First-principles data

- PaSnI6 (C2/m): r2SCAN+rVV10 shifted to the HSE06 gap long-wavelength index of refraction 2.16, electronic part of the relative permittivity (εel) 4.64, 589 nm refractive index 2.25, long-wavelength birefringence 0.117, birefringence Δn at 589 nm 0.149, Abbe number 17
- K4Te4Zr (P42/nmc, no. 137): r2SCAN+rVV10 K-site Vzz 0.61 ×10²¹ V/m², EFG asymmetry parameter η at the K site 0.98, unsigned quadrupole coupling constant (QCC) of K 0.894 MHz, frequency of the uppermost K NQR line 0.514 MHz, Zr-site Vzz 1.30 ×10²¹ V/m², EFG asymmetry parameter η at the Zr site 0.00
- O19Sb6Sr4 (I23, no. 197): r2SCAN meta-GGA G-modulus 49.9 GPa, elastic modulus (E) 127 GPa, ν 0.27, crystal density 5.57 g/cm³, bulk modulus 93.9 GPa, AU 1.1
- Fe2I8K (C2/m, no. 12): HSE06 hybrid DFT calculated minimum direct energy gap 1.30 eV, calculated band gap including spin-orbit coupling 1.10 eV
- FeNi5 (C2/m, no. 12): r2SCAN meta-GGA elastic modulus c11 377 GPa, elastic modulus c12 149 GPa, elastic modulus c13 113 GPa, elastic modulus c22 358 GPa, elastic modulus c23 117 GPa, elastic modulus c33 408 GPa
- Cl5La3O4Ti (Pnma, no. 62): r2SCAN meta-GGA average QTAIM atomic volume of La 19.4 Å3, average QTAIM atomic volume of Ti 7.6 Å3, average QTAIM atomic volume of O 13.7 Å3, average QTAIM atomic volume of Cl 26.5 Å3
- TeBr3 (Cm): rVV10 lowest ω_opt(Γ) (< 0 if imaginary) 32.14 cm⁻¹
- HgCl (dimercury dichloride) (I4/mmm, no. 139): PBE+D3 (remark: the highest of several in any direction) ωLO(Γ) 271 cm⁻¹
- Ba4In3TcO12 (Im-3m), ion: H, by: interstitial, directions: 3: r2SCAN (on a learned potential's structures, which DFT didn't relax again where its forces were small, with any size correction from that potential's own relaxations) 3D migration barrier of interstitial H 0.3 eV
- Ca2GdO3 (P-3m1, no. 164): DFT (PBEsol) (remark: not the ground state) lowest ω_opt(Γ) (< 0 if imaginary) 123.5 cm⁻¹
- LiTaF6 (lithium hexafluorotantalate) (R-3, no. 148), V_Li, Δμ at the growth limit of lowest defect ΔHf: r2SCAN with HSE06 band edges energy of defect formation with the Fermi level at the gap centre -0.16 eV
- cubic zinc dioxide, biaxially strained by +1% in the (110) plane: DD-r2SCANH (remark: doubtful: the k-points may have missed a band edge, or a crossing of bands) calculated bandgap energy 5.71 eV; vs experiment: ZnO2 (Pa-3): band gap = 4.6 eV (nanostructure, optical absorption)